When Ba2AlSbO6 (space group Fm-3m) is calculated with r²SCAN, the bulk over shear modulus is 1.61, the longitudinal sound speed is 6.67 km/s, the transverse sound speed is 3.89 km/s, the mean sound speed is 4.31 km/s, the Debye temperature is 551 K and the minimum lattice thermal conductivity is 1.5 W/(m K).
We ran r²SCAN on EuZn2P2 (space group P-3m1) and found that its bulk over shear modulus is 1.53, its longitudinal sound speed is 4.80 km/s, its transverse sound speed is 2.84 km/s, its mean sound speed is 3.15 km/s, its Debye temperature is 347 K and its minimum lattice thermal conductivity is 0.80 W/(m K).
When W3Mn8Al (space group P3m1) is calculated with r²SCAN (remark: metallic, and in good metals electrons carry most of the heat), the bulk over shear modulus is 1.16, the longitudinal sound speed is 4.94 km/s, the transverse sound speed is 3.13 km/s, the mean sound speed is 3.44 km/s, the Debye temperature is 434 K and the minimum lattice thermal conductivity is 1.1 W/(m K).
We ran r²SCAN+rVV10 on CsInBr3 (space group P-1) and found that its bulk over shear modulus is 2.48, its longitudinal sound speed is 2.02 km/s, its transverse sound speed is 1.03 km/s, its mean sound speed is 1.16 km/s, its Debye temperature is 100 K and its minimum lattice thermal conductivity is 0.19 W/(m K).
When La6Sb4O12Se3 (space group Fd-3m) is calculated with r²SCAN, the bulk over shear modulus is 2.51, the longitudinal sound speed is 4.67 km/s, the transverse sound speed is 2.38 km/s, the mean sound speed is 2.67 km/s, the Debye temperature is 300 K and the minimum lattice thermal conductivity is 0.75 W/(m K).
When Ti3W (space group Fm-3m) is calculated with r²SCAN (remark: metallic, and in good metals electrons carry most of the heat), the bulk over shear modulus is 10.8, the longitudinal sound speed is 4.57 km/s, the transverse sound speed is 1.31 km/s, the mean sound speed is 1.49 km/s, the Debye temperature is 175 K and the minimum lattice thermal conductivity is 0.62 W/(m K).
When Au4In (space group C2/m) is calculated with r²SCAN (remark: metallic, and in good metals electrons carry most of the heat), the bulk over shear modulus is 7.57, the longitudinal sound speed is 3.08 km/s, the transverse sound speed is 1.03 km/s, the mean sound speed is 1.17 km/s, the Debye temperature is 133 K and the minimum lattice thermal conductivity is 0.41 W/(m K).
When InHf2(PO4)3 (space group R-3c) is calculated with r²SCAN, the bulk over shear modulus is 2.41, the longitudinal sound speed is 6.53 km/s, the transverse sound speed is 3.38 km/s, the mean sound speed is 3.78 km/s, the Debye temperature is 460 K and the minimum lattice thermal conductivity is 1.2 W/(m K).
We ran r²SCAN on CaGeSeO6 (space group P-31c) and found that its bulk over shear modulus is 1.86, its longitudinal sound speed is 6.94 km/s, its transverse sound speed is 3.88 km/s, its mean sound speed is 4.32 km/s, its Debye temperature is 569 K and its minimum lattice thermal conductivity is 1.6 W/(m K).
When Y2MgIn3 (space group Fmmm) is calculated with r²SCAN (remark: metallic, and in good metals electrons carry most of the heat), the bulk over shear modulus is 1.47, the longitudinal sound speed is 4.42 km/s, the transverse sound speed is 2.64 km/s, the mean sound speed is 2.92 km/s, the Debye temperature is 297 K and the minimum lattice thermal conductivity is 0.63 W/(m K).
When NbVCP (space group P63mc) is calculated with r²SCAN (remark: metallic, and in good metals electrons carry most of the heat), the bulk over shear modulus is 1.53, the longitudinal sound speed is 8.33 km/s, the transverse sound speed is 4.92 km/s, the mean sound speed is 5.45 km/s, the Debye temperature is 702 K and the minimum lattice thermal conductivity is 1.9 W/(m K).
We ran r²SCAN on Ba3MgIn (space group Cmcm) (remark: metallic, and in good metals electrons carry most of the heat) and found that its bulk over shear modulus is 1.46, its longitudinal sound speed is 2.63 km/s, its transverse sound speed is 1.57 km/s, its mean sound speed is 1.74 km/s, its Debye temperature is 146 K and its minimum lattice thermal conductivity is 0.25 W/(m K).
We ran r²SCAN on ZrCuGeP (space group P4/nmm) (remark: metallic, and in good metals electrons carry most of the heat) and found that its bulk over shear modulus is 1.54, its longitudinal sound speed is 6.14 km/s, its transverse sound speed is 3.62 km/s, its mean sound speed is 4.01 km/s, its Debye temperature is 477 K and its minimum lattice thermal conductivity is 1.2 W/(m K).
We ran r²SCAN on SrAl7 (space group Fm-3m) (remark: metallic, and in good metals electrons carry most of the heat) and found that its bulk over shear modulus is 1.44, its longitudinal sound speed is 6.30 km/s, its transverse sound speed is 3.78 km/s, its mean sound speed is 4.18 km/s, its Debye temperature is 466 K and its minimum lattice thermal conductivity is 1.1 W/(m K).
We ran r²SCAN+rVV10 on TaSb3S8 (space group R-3m) (remark: metallic, and in good metals electrons carry most of the heat) and found that its bulk over shear modulus is 1.70, its longitudinal sound speed is 3.65 km/s, its transverse sound speed is 2.09 km/s, its mean sound speed is 2.33 km/s, its Debye temperature is 241 K and its minimum lattice thermal conductivity is 0.53 W/(m K).
When InSn2S4 (space group Cmmm) is calculated with r²SCAN (remark: metallic, and in good metals electrons carry most of the heat), the bulk over shear modulus is 1.98, the longitudinal sound speed is 4.35 km/s, the transverse sound speed is 2.39 km/s, the mean sound speed is 2.67 km/s, the Debye temperature is 274 K and the minimum lattice thermal conductivity is 0.61 W/(m K).
We ran r²SCAN+U on Li2VF6 (space group P42/mnm) and found that its bulk over shear modulus is 1.69, its longitudinal sound speed is 5.67 km/s, its transverse sound speed is 3.26 km/s, its mean sound speed is 3.62 km/s, its Debye temperature is 494 K and its minimum lattice thermal conductivity is 1.4 W/(m K).
When Ta2MnSi3 (space group P63/mmc) is calculated with r²SCAN (remark: metallic, and in good metals electrons carry most of the heat), the bulk over shear modulus is 1.64, the longitudinal sound speed is 6.29 km/s, the transverse sound speed is 3.65 km/s, the mean sound speed is 4.05 km/s, the Debye temperature is 509 K and the minimum lattice thermal conductivity is 1.4 W/(m K).
We ran r²SCAN on LaSc4Ga5 (space group P4/mmm) (remark: metallic, and in good metals electrons carry most of the heat) and found that its bulk over shear modulus is 2.11, its longitudinal sound speed is 4.76 km/s, its transverse sound speed is 2.57 km/s, its mean sound speed is 2.86 km/s, its Debye temperature is 314 K and its minimum lattice thermal conductivity is 0.74 W/(m K).
Experimentally, SnSe2 (P-3m1) has a Debye temperature of 180 K (1T, CdI2-type, powder, calorimetric, low-temperature heat capacity). When 1T-SnSe2 (space group P-3m1) is calculated with r²SCAN+rVV10, the bulk over shear modulus is 1.64, the longitudinal sound speed is 3.20 km/s, the transverse sound speed is 1.86 km/s, the mean sound speed is 2.06 km/s, the Debye temperature is 206 K and the minimum lattice thermal conductivity is 0.43 W/(m K).
When La12GaSi5 (space group Immm) is calculated with r²SCAN (remark: metallic, and in good metals electrons carry most of the heat), the bulk over shear modulus is 2.01, the longitudinal sound speed is 3.52 km/s, the transverse sound speed is 1.93 km/s, the mean sound speed is 2.15 km/s, the Debye temperature is 205 K and the minimum lattice thermal conductivity is 0.42 W/(m K).
When BiAuO3 (space group Pbcm) is calculated with r²SCAN, the bulk over shear modulus is 2.49, the longitudinal sound speed is 3.67 km/s, the transverse sound speed is 1.88 km/s, the mean sound speed is 2.10 km/s, the Debye temperature is 255 K and the minimum lattice thermal conductivity is 0.68 W/(m K).
When Ba2Pt6SnP (space group C2/m) is calculated with r²SCAN (remark: metallic, and in good metals electrons carry most of the heat), the bulk over shear modulus is 3.39, the longitudinal sound speed is 3.56 km/s, the transverse sound speed is 1.64 km/s, the mean sound speed is 1.85 km/s, the Debye temperature is 195 K and the minimum lattice thermal conductivity is 0.48 W/(m K).
When Ca3SiN3F (space group C2/c) is calculated with r²SCAN, the bulk over shear modulus is 1.56, the longitudinal sound speed is 7.52 km/s, the transverse sound speed is 4.42 km/s, the mean sound speed is 4.90 km/s, the Debye temperature is 609 K and the minimum lattice thermal conductivity is 1.6 W/(m K).